DFT results

crystal, symmetry, case, functional, remark, result, experimental value
MnO, Cmc21, -, r2SCAN+rVV10, -, largest spin moment on one atom 4.057 μB, MnO (Fm-3m): ordered moment = 4.8 μB (for Mn)
AuCu3-type UIn3, -, "gallium atom occupying an indium lattice site (GaIn), 1 in every 24 substituted", HSE06, doubtful: the result may have an error that comes from the set-up or the analysis, largest spin moment on one atom 2.564 μB, -
cubic Sr2LaFeO6, "Fm-3m, No. 225", -, PBEsol+SOC, not the ground state, "largest spin moment on one atom 2.412 μB; largest orbital moment on one atom, in size 0.007 μB", -
NiZrF6, R-3m, on the lattice of PdZrF6, LDA, -, largest spin moment on one atom 1.706 μB, -
trigonal RbMgCrI6, "P312, No. 149", -, r2SCAN, -, largest spin moment on one atom 3.201 μB, -
rhombohedral ScFeO3, "R-3c, No. 167", -, HSE06, -, largest spin moment on one atom 4.250 μB, "ScFeO3 (R3c): ordered moment = 3.71 μB (for Fe, roughly, at 5 K)"
tetragonal KMoPO5Cl, "P4/nmm, No. 129", -, HSE06, doubtful: the result may have an error that comes from the set-up or the analysis, largest spin moment on one atom 0.495 μB, "KMoPO5Cl (C2/m): ordered moment = 0.54 μB (for Mo, 1.5 K, neutron powder diffraction)"
trigonal RbAgRuCl6, "P312, No. 149", -, PBEsol, -, largest spin moment on one atom 1.196 μB, -
monoclinic NiP2O6, "C2/m, No. 12", -, vdW-DF, -, largest spin moment on one atom 1.626 μB, -
rhombohedral InFeB2O6, "R-3, No. 148", parallel spin alignment, PBEsol, -, largest spin moment on one atom 4.049 μB, -
tetragonal K2CoV2O7, "P-42_1m, No. 113", -, vdW-DF2, -, largest spin moment on one atom 2.534 μB, -
Rb2LiMnH6, P-3m1, -, LDA, -, largest spin moment on one atom 2.009 μB, -
trigonal BaRuCoO6, "P-31m, No. 162", -, HSE06, -, largest spin moment on one atom 1.386 μB, -
trigonal MoRuIrO6, "P3m1, No. 156", "(0001) biaxial strain, ε = -3.6%", HSE06, "doubtful: the cells may be in different spin or electronic states, so their differences needn't come from the stated change", largest spin moment on one atom 1.680 μB, -
triclinic Cu3Nb2O8, "P-1, No. 2", -, HSE12s, not the ground state, largest spin moment on one atom 0.829 μB, "ordered moment = 0.89 μB (triclinic, polar helicoidal magnetic phase, powder, for Cu, 1.6 K)"
orthorhombic MnSeO4, "Pnma, No. 62", -, r2SCAN, not the ground state, largest spin moment on one atom 4.335 μB, "ordered moment = 4.95 μB (β, ZnSO4 type, for Mn, 5 K, neutron diffraction)"